DFT results

1. B2 PdCu (#221): r²SCAN average vF 4.071 10⁵ m/s, orientationally averaged unscreened plasma frequency 5.977 eV, direction-averaged ρλ 9.816 10⁻¹⁶ Ω m²
2. MnVO3 (P-1): HSE06 calculated Eg 2.08 eV
3. hcp rhodium metal(0001) slab, film thickness 10.8 Å: rSCAN electronic DOS in a window of about ±0.2 eV centered on the Fermi energy 1.631 states/eV per atom
4. TlBi3O4Cl2 (P4/mmm): r2SCAN+rVV10 mean atomic volume 19.6 Å³/atom
5. KAuSe (Cmme): r2SCAN+rVV10 net magnetic moment μ 0.00 μB per atom
6. bcc molybdenum, +3% [111] uniaxial strain: revPBE mean atomic volume 16.1 Å³/atom [expt.: unstrained Mo (Im-3m): volume 15.57 Å³/atom (diffraction)]
7. Tl5AuI4 (P4/m): HSE06 calculated direct gap Eg^dir 1.59 eV
8. 3R-gallium(II) selenide: r²SCAN density 4.80 g/cm³, signed distance to the hull of all other phases (positive above) -95 meV/atom, E_coh 3.38 eV/atom [expt.: GaSe (hexagonal): density 5.03 g/cm³ (300 K)]
9. KRh₂As₂ (#139): r²SCAN hyperbolic bandwidth 0.05 eV, metric chroma (C*) 6, CIELAB L* 70, a* -5, CIE b* -4, lowest plasma energy ħω_p over all polarisations 1.46 eV
10. ZrPtS2Se2 (Pm), sheet, 4 layers: MACE-MPA-0+D3(BJ) (machine-learned potential) cleavage energy 0.59 J m-2
11. PaZrN₂ (#62): r²SCAN mean atomic volume 13.8 Å³/atom
12. strontium lutetium oxide (#227): HSE06 calculated direct gap Eg^dir 5.17 eV, density 7.47 g/cm³, signed distance to the hull of all other phases (positive above) 14 meV/atom
13. L12 LuAl₃: PET-OMAD-S (machine-learned potential) Voigt–Reuss–Hill shear modulus 54.80 GPa, Hill-averaged Young's modulus 128.4 GPa, C11 128.1 GPa, C12 33.73 GPa, C44 60.56 GPa, polycrystalline Poisson's ratio ν (Hill average) 0.172
14. Cd₂ZnSe₃ (#119): LDA mean atomic volume 25.1 Å³/atom
15. Sr₅Mn₃As₂F₁₀ (#8), transition: Curie: PBE+U linear response, Monte Carlo linear-response Curie temperature TC 240 K
16. Cs₂RbScBr₆ (#225): r²SCAN E_form -2.03 eV/atom
17. LuHfSbO₆ (#150): r2SCANh calculated direct gap Eg^dir 5.45 eV, calculated band gap with SOC 5.36 eV, density 8.46 g/cm³, signed distance to the hull of all other phases (positive above) 41 meV/atom
18. zinc sulphide (#194): PBEsol mean atomic volume 16.0 Å³/atom [expt.: ZnS (16-layer polytype, P63mc): volume 19.78 Å³/atom (diffraction)]
19. NiMn2O4 (Fdd2): r²SCAN maximum local moment m_max 3.21 Bohr magnetons, spontaneous magnetization 0.00 T [expt.: NiMn2O4 (phase not stated): saturation moment per atom 0.25 μB (4.2 K, cation distribution parameter y = 0.93)]
20. Li3Cr2O5 (C2/m): r2SCAN+U (remark: the magnetic order is undecided) maximum local moment m_max 2.14 Bohr magnetons, spontaneous magnetization 0.68 T, modulus of the electron spin polarization P(EF) 100 %, energy gain of the FM state over the most stable alternative spin configuration 3 meV per magnetic atom
21. K2NiMnCl6 (P4/mmm): r2SCAN+U+rVV10 density 2.86 g/cm³, signed distance to the hull of all other phases (positive above) 33 meV/atom
22. CuAu-ordered copper gallium disulfide: r²SCAN ε∞ (r2SCAN) 7.40 [expt.: CuGaS2 (I-42d): electronic permittivity 6.15 (298 K)]
23. NiCu (#123), using the IrCu cell parameters: PBE (remark: without LO-TO splitting) highest phonon wavenumber at q = 0 (without LO–TO splitting) 208 1/cm
24. BaCuAg (P-6m2): r²SCAN density 6.26 g/cm³, signed distance to the hull of all other phases (positive above) 54 meV/atom, E_coh 3.06 eV/atom, N(EF) 0.38 per eV per atom